Calculated properties

Within r2SCAN, CsLi4Cl5 in Amm2 is found to have a ΔE$_f$ of -2.10 eV/atom.
RbZr$_2$Pd$_2$As$_3$ in P$\bar{3}$m1 was studied in r2SCAN, where its magnetization M equals 0.00 Bohr magnetons per atom.
Pt$_7$Sn$_3$Se$_{12}$ in Pm was studied in r2SCAN, where its ΔE$_f$ equals -0.48 eV/atom.
Within r2SCAN, Cr$_2$Al in I4/mmm is found to have a compression modulus of 119 GPa.
TiO$_2$ in Fd$\bar{3}$m was studied in r2SCAN, where its theoretical band gap equals 2.19 eV. When TiO2 (anatase, I41/amd) is measured, the band gap is 3.2 eV (bulk value).
Within PBEsol, zinc-blende GaP is found to have a G$_{VRH}$ of 53.06 GPa, a Hill-averaged Young's modulus of 131.8 GPa, an elastic stiffness c11 of 134.8 GPa, an elastic stiffness c12 of 60.56 GPa and an elastic stiffness c44 of 67.41 GPa. Measurements on it find a shear modulus of 56.5 GPa, a Young's modulus of 139 GPa (polycrystal, 298 K), a C11 of 140.5 GPa (298 K), a C12 of 63 GPa (zincblende) and a C44 of 70.3 GPa (298 K).
Within r2SCAN, Mn2CoSb in Cmcm is found to have a mean atomic volume of 15.2 A^3/atom.
LiAgCrO4 in Cmcm was studied in r2SCAN, where its crystal density equals 4.46 g/cm3, its energy above the lowest-energy combination of other phases equals 37 meV/atom and its cohesive energy equals 4.38 eV/atom.
Within r2SCAN, Sc2Ir5GaB2 in P4/mbm is found to have a maximum zone-center phonon frequency without the nonanalytic correction of 573 cm^-1, a wavenumber of the softest optical phonon of 80 cm^-1 and a vibrational frequency of scandium moving in phase with its own copies of 230 cm^-1.
Within PET-OMAD-S (machine-learned potential), NaCl-type SnSb is found to have a VRH Poisson's ratio of 0.287, a longitudinal wave velocity of the polycrystalline aggregate of 3.579 km/s, a transverse sound velocity v$_t$ of the polycrystalline aggregate of 1.956 km/s and a Debye temperature (elastic) of 213.5 K. Measurements on SnSb (rhombohedral, incommensurately modulated superlattice, R-3m) find a Debye temperature of 208 K (calorimetric, specific heat).
Within r2SCAN+rVV10, Li2InAlS4 in Pc is found to have a ΔE$_f$ of -1.30 eV/atom.
Within Boltzmann equation in PET-OMAD, on a structure that the potential relaxed and DFT didn't, CsPdTlAs$_2$ in Cmcm (temperature: 300) is found to have a mean LTC at 300 K (phonon Boltzmann equation, machine-learned force field) of 0.42 W m⁻¹ K⁻¹, a highest principal lattice thermal conductivity at 300 K from the Peierls–Boltzmann equation with a machine-learned force field of 0.51 W m⁻¹ K⁻¹, a κ$_L$ along the lowest-κ direction at 300 K (MLIP, BTE) of 0.36 W m⁻¹ K⁻¹, a κ$_L$,max/κ$_L$,min at 300 K (MLIP, BTE) of 1.42, an isotopically pure mean κ$_L$ at 300 K (MLIP, BTE) of 0.42 W m⁻¹ K⁻¹ and a mean relative phonon linewidth at 300 K (BTE, machine-learning potential) of 6.0 %.
Within PBE, Ag$_2$Te in P2$_1$/c is found to have a mean atomic volume of 26.1 A^3/atom. Measurements on it find a volume of 22.61 Å³/atom (diffraction).
Th2Ag in I4/mcm was studied in r2SCAN, where its mean atomic volume equals 28.0 A^3/atom. As measured, it has a volume of 28.06 Å³/atom (diffraction).
Rb$_3$I$_2$Br in Immm was studied in HSE06, where its theoretical min. direct gap equals 4.92 eV.
LiMnRuBr$_6$ in P2/m (double counting: following, kelvin: 600) was studied in PBEsol+DMFT at 600 K, paramagnetic, where its largest dynamically screened local magnetic moment along a single axis in the paramagnetic phase (DMFT) equals 4.8 μ_B and its largest instantaneous local magnetic moment along one axis from DMFT equals 4.85 μ_B.